Computed values

formula  symmetry  system  method  remark  result  experiment
Tl2PtCl6(111) (Fm-3m) contacted by Cu(111) (Fm-3m)  -  -  r2SCAN+rVV10 with HSE06 band edges  this method failed a lab check: a barrier's change between two metals on one substrate  n-type SBH 0.676 eV; p-type SBH 1.88 eV  -
magnesium metasilicate post-perovskite  -  [010], [100] shear strain component = +3.38%  HSE06  without LO-TO splitting  maximum zone-center phonon frequency (no LO-TO splitting) 840 1/cm  unstrained MgSiO3 (R-3): highest zone-centre phonon = 802 cm⁻¹ (powder, 293 K, Raman spectroscopy)
Cr2TiS4  C2/m  -  r2SCAN with spin–orbit coupling  -  magnetic polarization J (spin only) 0.75 T  -
tribarium phosphate  R-3m, rhombohedral  -  r2SCAN  -  number of electrons in occupied 5p states per Ba atom 5.9; normalized first moment of the occupied Ba 5p projected density of states about the VBM -10.34 eV; number of electrons in occupied 3p states per P atom 1.0; normalized first moment of the occupied P 3p projected density of states about the VBM -4.51 eV; number of electrons in occupied 2p states per O atom 5.2; normalized first moment of the occupied O 2p projected density of states about the VBM -2.24 eV  -